First-principles data

1. V3SbH4 in P4/mmm, double counting: fixed, kelvin: 600: PBEsol+DMFT at 600 K with a fixed double counting, paramagnetic paramagnetic DMFT band gap 0.0 eV, m*/m_band (DMFT) 2.0, Sommerfeld coefficient γ per formula unit from DMFT 26.5 mJ/(mol K²), maximum persistent local magnetic moment along one axis in the paramagnetic state (DMFT) 1.1 μB, largest equal-time local moment ⟨m_z²⟩^(1/2) from dynamical mean-field theory (DMFT) 2.25 μB
2. orthorhombic LiScFe2P2 in Pmn21, double counting: fixed, kelvin: 600: PBEsol+DMFT at 600 K with a fixed double counting, paramagnetic paramagnetic DMFT band gap 0.0 eV, m*/m_band (DMFT) 2.8, Sommerfeld coefficient γ per formula unit from DMFT 44.6 mJ/(mol K²), maximum persistent local magnetic moment along one axis in the paramagnetic state (DMFT) 1.3 μB, largest equal-time local moment ⟨m_z²⟩^(1/2) from dynamical mean-field theory (DMFT) 2.12 μB
3. tetragonal spinel trimanganese tetroxide, double counting: following, kelvin: 600: PBEsol+DMFT at 600 K, paramagnetic paramagnetic DMFT band gap 1.5 eV, maximum persistent local magnetic moment along one axis in the paramagnetic state (DMFT) 4.8 μB, largest equal-time local moment ⟨m_z²⟩^(1/2) from dynamical mean-field theory (DMFT) 4.82 μB
4. monoclinic NaMnF4 in C2/m, double counting: following, kelvin: 600: PBEsol+DMFT at 600 K, paramagnetic paramagnetic DMFT band gap 3.5 eV, maximum persistent local magnetic moment along one axis in the paramagnetic state (DMFT) 3.9 μB, largest equal-time local moment ⟨m_z²⟩^(1/2) from dynamical mean-field theory (DMFT) 3.98 μB
5. tetragonal CsCrCoP2 in I-4m2, double counting: fixed, kelvin: 600: PBEsol+DMFT at 600 K with a fixed double counting, paramagnetic paramagnetic DMFT band gap 0.0 eV, m*/m_band (DMFT) 2.4, Sommerfeld coefficient γ per formula unit from DMFT 41.4 mJ/(mol K²), maximum persistent local magnetic moment along one axis in the paramagnetic state (DMFT) 1.5 μB, largest equal-time local moment ⟨m_z²⟩^(1/2) from dynamical mean-field theory (DMFT) 2.41 μB
6. tetragonal ferrosoferric oxide in I41/amd, double counting: following, kelvin: 600: PBEsol+DMFT at 600 K, paramagnetic paramagnetic DMFT band gap 3.8 eV, maximum persistent local magnetic moment along one axis in the paramagnetic state (DMFT) 4.8 μB, largest equal-time local moment ⟨m_z²⟩^(1/2) from dynamical mean-field theory (DMFT) 4.77 μB
7. orthorhombic RbCoS2 in Cmcm, double counting: following, kelvin: 600: PBEsol+DMFT at 600 K, paramagnetic paramagnetic DMFT band gap 0.0 eV, m*/m_band (DMFT) 2.4, Sommerfeld coefficient γ per formula unit from DMFT 29.7 mJ/(mol K²), maximum persistent local magnetic moment along one axis in the paramagnetic state (DMFT) 1.3 μB, largest equal-time local moment ⟨m_z²⟩^(1/2) from dynamical mean-field theory (DMFT) 2.04 μB
8. MgTi2O4 in R3m, double counting: following, kelvin: 600: PBEsol+DMFT at 600 K, paramagnetic paramagnetic DMFT band gap 0.0 eV, m*/m_band (DMFT) 1.9, Sommerfeld coefficient γ per formula unit from DMFT 22.6 mJ/(mol K²), maximum persistent local magnetic moment along one axis in the paramagnetic state (DMFT) 0.5 μB, largest equal-time local moment ⟨m_z²⟩^(1/2) from dynamical mean-field theory (DMFT) 1.36 μB
9. tetragonal Ni2Pd4CuZn in I4/mmm, double counting: fixed, kelvin: 600: PBEsol+DMFT at 600 K with a fixed double counting, paramagnetic paramagnetic DMFT band gap 0.0 eV, maximum persistent local magnetic moment along one axis in the paramagnetic state (DMFT) 0.7 μB, largest equal-time local moment ⟨m_z²⟩^(1/2) from dynamical mean-field theory (DMFT) 1.07 μB
10. hexagonal LaNi2Pt3 in P6/mmm, double counting: fixed, kelvin: 600: PBEsol+DMFT at 600 K with a fixed double counting, paramagnetic paramagnetic DMFT band gap 0.0 eV, m*/m_band (DMFT) 1.3, Sommerfeld coefficient γ per formula unit from DMFT 15.6 mJ/(mol K²), maximum persistent local magnetic moment along one axis in the paramagnetic state (DMFT) 0.2 μB, largest equal-time local moment ⟨m_z²⟩^(1/2) from dynamical mean-field theory (DMFT) 1.04 μB
11. Rb2LiMoCl6 in R3, double counting: following, kelvin: 1200: PBEsol+DMFT at 1200 K, paramagnetic paramagnetic DMFT band gap 1.2 eV, maximum persistent local magnetic moment along one axis in the paramagnetic state (DMFT) 2.8 μB, largest equal-time local moment ⟨m_z²⟩^(1/2) from dynamical mean-field theory (DMFT) 3.00 μB
12. tetragonal SCOC in I4/mmm, double counting: following, kelvin: 600: PBEsol+DMFT at 600 K, paramagnetic paramagnetic DMFT band gap 1.4 eV, maximum persistent local magnetic moment along one axis in the paramagnetic state (DMFT) 0.8 μB, largest equal-time local moment ⟨m_z²⟩^(1/2) from dynamical mean-field theory (DMFT) 0.92 μB [lab value: Sr2CuO2Cl2 (I4/mmm): optical gap = 2.0 eV (roughly, at the peak of the charge-transfer exciton, at an unstated temperature, from the optical absorption spectrum)]
13. monoclinic MgMnCl4 in P2/m, u: 6.2, double counting: following, kelvin: 600: PBEsol+DMFT at 600 K with U = 6.2 eV, paramagnetic paramagnetic DMFT band gap 5.2 eV, maximum persistent local magnetic moment along one axis in the paramagnetic state (DMFT) 4.9 μB, largest equal-time local moment ⟨m_z²⟩^(1/2) from dynamical mean-field theory (DMFT) 4.88 μB
14. rhombohedral FeBe3 in R-3m, double counting: fixed, kelvin: 600: PBEsol+DMFT at 600 K with a fixed double counting, paramagnetic paramagnetic DMFT band gap 0.0 eV, m*/m_band (DMFT) 1.7, Sommerfeld coefficient γ per formula unit from DMFT 9.7 mJ/(mol K²), maximum persistent local magnetic moment along one axis in the paramagnetic state (DMFT) 0.8 μB, largest equal-time local moment ⟨m_z²⟩^(1/2) from dynamical mean-field theory (DMFT) 1.68 μB
15. 2H-barium cobaltate, u: 10.5, double counting: following, kelvin: 600: PBEsol+DMFT at 600 K with U = 10.5 eV, paramagnetic paramagnetic DMFT band gap 0.0 eV, m*/m_band (DMFT) 4.0, Sommerfeld coefficient γ per formula unit from DMFT 53.7 mJ/(mol K²), maximum persistent local magnetic moment along one axis in the paramagnetic state (DMFT) 0.9 μB, largest equal-time local moment ⟨m_z²⟩^(1/2) from dynamical mean-field theory (DMFT) 1.58 μB
16. Fe3GeTe in P-6m2, double counting: fixed, kelvin: 600: PBEsol+DMFT at 600 K with a fixed double counting, paramagnetic paramagnetic DMFT band gap 0.0 eV, maximum persistent local magnetic moment along one axis in the paramagnetic state (DMFT) 2.2 μB, largest equal-time local moment ⟨m_z²⟩^(1/2) from dynamical mean-field theory (DMFT) 2.53 μB
17. monoclinic Ni3VS4 in C2/m, double counting: fixed, kelvin: 600: PBEsol+DMFT at 600 K with a fixed double counting, paramagnetic paramagnetic DMFT band gap 0.0 eV, m*/m_band (DMFT) 2.6, Sommerfeld coefficient γ per formula unit from DMFT 57.2 mJ/(mol K²), maximum persistent local magnetic moment along one axis in the paramagnetic state (DMFT) 1.8 μB, largest equal-time local moment ⟨m_z²⟩^(1/2) from dynamical mean-field theory (DMFT) 2.39 μB
18. tetragonal Hf3Co4NiB2 in P4/mbm, double counting: fixed, kelvin: 600: PBEsol+DMFT at 600 K with a fixed double counting, paramagnetic paramagnetic DMFT band gap 0.0 eV, m*/m_band (DMFT) 1.4, Sommerfeld coefficient γ per formula unit from DMFT 24.6 mJ/(mol K²), maximum persistent local magnetic moment along one axis in the paramagnetic state (DMFT) 0.2 μB, largest equal-time local moment ⟨m_z²⟩^(1/2) from dynamical mean-field theory (DMFT) 1.45 μB
19. orthorhombic Na2FeN2 in Ibam, double counting: following, kelvin: 600: PBEsol+DMFT at 600 K, paramagnetic paramagnetic DMFT band gap 0.0 eV, m*/m_band (DMFT) 2.4, Sommerfeld coefficient γ per formula unit from DMFT 19.6 mJ/(mol K²), maximum persistent local magnetic moment along one axis in the paramagnetic state (DMFT) 1.2 μB, largest equal-time local moment ⟨m_z²⟩^(1/2) from dynamical mean-field theory (DMFT) 2.15 μB
20. cubic KNiCrF6 in F-43m, double counting: following, kelvin: 600: PBEsol+DMFT at 600 K, paramagnetic paramagnetic DMFT band gap 4.5 eV, maximum persistent local magnetic moment along one axis in the paramagnetic state (DMFT) 2.9 μB, largest equal-time local moment ⟨m_z²⟩^(1/2) from dynamical mean-field theory (DMFT) 3.02 μB
21. tetragonal RbCuF4 in I4/mcm, double counting: following, kelvin: 600: PBEsol+DMFT at 600 K, paramagnetic paramagnetic DMFT band gap 4.0 eV, maximum persistent local magnetic moment along one axis in the paramagnetic state (DMFT) 1.8 μB, largest equal-time local moment ⟨m_z²⟩^(1/2) from dynamical mean-field theory (DMFT) 1.83 μB
22. orthorhombic MnCoAs in Pnma, double counting: fixed, kelvin: 600: PBEsol+DMFT at 600 K with a fixed double counting, paramagnetic paramagnetic DMFT band gap 0.0 eV, maximum persistent local magnetic moment along one axis in the paramagnetic state (DMFT) 3.3 μB, largest equal-time local moment ⟨m_z²⟩^(1/2) from dynamical mean-field theory (DMFT) 3.50 μB
23. orthorhombic CoNi14In7 in Amm2, double counting: fixed, kelvin: 300: PBEsol+DMFT at 300 K with a fixed double counting, paramagnetic paramagnetic DMFT band gap 0.0 eV, m*/m_band (DMFT) 2.1, Sommerfeld coefficient γ per formula unit from DMFT 100.2 mJ/(mol K²), maximum persistent local magnetic moment along one axis in the paramagnetic state (DMFT) 0.9 μB, largest equal-time local moment ⟨m_z²⟩^(1/2) from dynamical mean-field theory (DMFT) 1.62 μB
24. L12 TiCo3, double counting: fixed, kelvin: 600: PBEsol+DMFT at 600 K with a fixed double counting, paramagnetic paramagnetic DMFT band gap 0.0 eV, m*/m_band (DMFT) 1.6, Sommerfeld coefficient γ per formula unit from DMFT 23.0 mJ/(mol K²), maximum persistent local magnetic moment along one axis in the paramagnetic state (DMFT) 0.3 μB, largest equal-time local moment ⟨m_z²⟩^(1/2) from dynamical mean-field theory (DMFT) 1.48 μB
25. Co3PdH in Pm-3m, double counting: fixed, kelvin: 600: PBEsol+DMFT at 600 K with a fixed double counting, paramagnetic paramagnetic DMFT band gap 0.0 eV, m*/m_band (DMFT) 3.2, Sommerfeld coefficient γ per formula unit from DMFT 117.5 mJ/(mol K²), maximum persistent local magnetic moment along one axis in the paramagnetic state (DMFT) 1.2 μB, largest equal-time local moment ⟨m_z²⟩^(1/2) from dynamical mean-field theory (DMFT) 1.71 μB
26. B2 FeCo, double counting: fixed, kelvin: 1200: PBEsol+DMFT at 1200 K with a fixed double counting, paramagnetic paramagnetic DMFT band gap 0.0 eV, maximum persistent local magnetic moment along one axis in the paramagnetic state (DMFT) 2.2 μB, largest equal-time local moment ⟨m_z²⟩^(1/2) from dynamical mean-field theory (DMFT) 2.56 μB [lab value: FeCo (phase not stated): band gap = 0 eV (metallic, no gap)]
27. tetragonal Co8Ni3Cu3 in P4/mmm, double counting: fixed, kelvin: 600: PBEsol+DMFT at 600 K with a fixed double counting, paramagnetic paramagnetic DMFT band gap 0.0 eV, m*/m_band (DMFT) 2.3, Sommerfeld coefficient γ per formula unit from DMFT 217.6 mJ/(mol K²), maximum persistent local magnetic moment along one axis in the paramagnetic state (DMFT) 0.9 μB, largest equal-time local moment ⟨m_z²⟩^(1/2) from dynamical mean-field theory (DMFT) 1.65 μB
28. monoclinic Fe5CoB2 in C2/m, double counting: fixed, kelvin: 1200: PBEsol+DMFT at 1200 K with a fixed double counting, paramagnetic paramagnetic DMFT band gap 0.0 eV, maximum persistent local magnetic moment along one axis in the paramagnetic state (DMFT) 2.0 μB, largest equal-time local moment ⟨m_z²⟩^(1/2) from dynamical mean-field theory (DMFT) 2.46 μB
29. hexagonal LuCo4B in P6/mmm, double counting: fixed, kelvin: 600: PBEsol+DMFT at 600 K with a fixed double counting, paramagnetic paramagnetic DMFT band gap 0.0 eV, m*/m_band (DMFT) 2.0, Sommerfeld coefficient γ per formula unit from DMFT 51.3 mJ/(mol K²), maximum persistent local magnetic moment along one axis in the paramagnetic state (DMFT) 0.9 μB, largest equal-time local moment ⟨m_z²⟩^(1/2) from dynamical mean-field theory (DMFT) 1.63 μB
30. tetragonal Li5La2Ni2N4 in I4/mmm, double counting: following, kelvin: 600: PBEsol+DMFT at 600 K, paramagnetic paramagnetic DMFT band gap 0.0 eV, m*/m_band (DMFT) 1.8, Sommerfeld coefficient γ per formula unit from DMFT 35.5 mJ/(mol K²), maximum persistent local magnetic moment along one axis in the paramagnetic state (DMFT) 0.4 μB, largest equal-time local moment ⟨m_z²⟩^(1/2) from dynamical mean-field theory (DMFT) 1.00 μB
31. tetragonal Mn2TlAsTe in I4mm, double counting: following, kelvin: 600: PBEsol+DMFT at 600 K, paramagnetic paramagnetic DMFT band gap 0.8 eV, maximum persistent local magnetic moment along one axis in the paramagnetic state (DMFT) 4.6 μB, largest equal-time local moment ⟨m_z²⟩^(1/2) from dynamical mean-field theory (DMFT) 4.65 μB
32. trigonal Ni3V2S6 in P-31m, double counting: fixed, kelvin: 600: PBEsol+DMFT at 600 K with a fixed double counting, paramagnetic paramagnetic DMFT band gap 0.0 eV, m*/m_band (DMFT) 1.7, Sommerfeld coefficient γ per formula unit from DMFT 36.8 mJ/(mol K²), maximum persistent local magnetic moment along one axis in the paramagnetic state (DMFT) 0.7 μB, largest equal-time local moment ⟨m_z²⟩^(1/2) from dynamical mean-field theory (DMFT) 2.02 μB